1. B1 InAs, biaxial ε∥ = -1%, (001) plane: HISS lowest q = 0 optical phonon frequency ν_opt (minus sign if imaginary) 86.68 cm⁻¹
2. CaMn3V4O12 [Im-3]: PBEsol+DMFT at 600 K magnetic-ion contribution to the states at the poorer edge of the DMFT gap (0 if there is no gap or a wide band sets it) 0.00 %
3. CuSe2Cl [P21/c]: r2SCAN+rVV10 E_hull 0.0 meV per atom, cohesion energy 3.09 eV per atom, density 4.58 g/cc
4. kawazulite (Bi2Te2Se), substitutional Zr on the Bi site, on 1 of 14 sublattice sites: optB88-vdW (remark: doubtful: it includes the strain energy of another functional's geometry) ΔE_sub -1.82 eV
5. Sc3ZrNi2 [Pmc21]: r²SCAN mean imaginary part of the interband dielectric function from 800 to 2500 nm 28
6. NiPd7Pt4 [P-3m1]: r²SCAN Ni atomic magnetic moment μ(Ni) -1.13 μB
7. CaMg6In2 [P4/mmm]: r²SCAN density of states N(E) averaged over approximately EF ± 0.2 eV 0.385 states/eV per atom
8. ilmenite-type CaSnO3, -3% uniaxial strain parallel to [11-20]: MACE-MPA-0 (machine-learned potential) volume per atom 13.7 Å3/atom [experiment: unstrained CaSnO3 (R-3): volume = 13.29 Å³/atom (diffraction)]
9. Yb2Te5O13 [P-1]: r2SCAN+rVV10 cohesion energy 4.50 eV per atom, density 6.71 g/cc, energy of formation including the spin-orbit interaction -1.796 eV per atom
10. Cu2InGaO4 [P-6m2]: r²SCAN formation energy per atom -1.36 eV per atom
11. Ba3Bi2WO9 [P-3c1]: r2SCAN shifted to the HSE06 gap with spin–orbit coupling calculated E_onset − Eg 0.08 eV, photon energy hν at the 10 per micron onset of direct absorption 2.82 eV, α_dir(589 nm) 1.4 per μm, ideal solar conversion efficiency of a 0.5 micron thick PV cell without phonon-assisted absorption 20.4 %
12. Zr5Sn3 [P63/mcm]: RPBE volume per atom 23.4 Å3/atom
13. AlO(OH) [Cmc21]: r²SCAN high-frequency dielectric constant ε∞ 2.73, frequency of the lowest Γ-point optical mode 231 cm⁻¹, maximum phonon frequency ω_max at Γ (with NAC) 3466 cm⁻¹, mean wavenumber of the polar vibrational modes 462 cm⁻¹
14. HfRhGa4 [Cmcm]: r²SCAN formation energy per atom -0.44 eV per atom
15. SrHf0.5Zr0.5O3 [I4/mcm], random alloy: HSE06 (remark: The cell didn't keep the structure that is given, since the atoms of one kind of site moved 0.35 Å together, so its values are those of a distorted form) calculated Eg (with SOC) 5.41 eV, calculated min. direct gap 5.70 eV
16. osmium(0001)/bismuth selenide monolayer junction: r2SCAN+rVV10 with HSE06 band edges (remark: the sheet didn't stay whole; this method failed a lab check: a barrier's change between two contacts, against spectra) hole barrier height 1.24 eV
17. Y2ZnS4 [Pnma]: r2SCAN+rVV10 density 3.71 g/cc, energy relative to competing phases 27 meV per atom, cohesion energy 5.22 eV per atom
18. ZrPd5Zn [P4/mmm]: r²SCAN unscreened Drude plasma frequency ħω_p 4.32 eV, minimum Drude plasma frequency over polarization directions 4.18 eV, energy of the lowest plasmon mode 9.45 eV, solar absorptance αs (opaque) 47 %, visible light transmission (VLT) through a 10 nm film 12 %, hyperbolic bandwidth 0.00 eV
19. Er2Au2Sn [P42/mnm]: r²SCAN DOS at EF with SOC 0.29 per eV per atom
20. La3ZnN [P4/mmm]: r²SCAN formation energy per atom -0.75 eV per atom
21. TlCaCo2Br8 [P-1]: r2SCAN+U+rVV10 splitting between the top valence band and the next same-spin band 0.01 eV
22. Hf4CuZnN2 [P-6m2], in the Hf4AuZnN2 lattice: MS-PBEl calculated E_gap 0.00 eV
23. AgPSe3F6 [C2/m], electron transport: HSE06 with spin–orbit coupling (S²σ/τ)_max at room temperature 6.0 ×10¹⁰ W/(m K² s), (S²σ/τ)_max at T = 600 K 8.5 ×10¹⁰ W/(m K² s), (S²σ/τ)_max at T = 900 K 10 ×10¹⁰ W/(m K² s)
24. Ba3ZrCr2O9 [P-3m1], neutral Cr monovacancy, calculated in a cell of 30 atoms: BEEF-vdW density of states N(E) averaged over approximately EF ± 0.4 eV 0.335 states/eV per atom, electron spin polarization in an energy window around EF 62.68 %, M_tot per cell 2 μB, largest local magnetic moment (spin contribution) 1.165 μB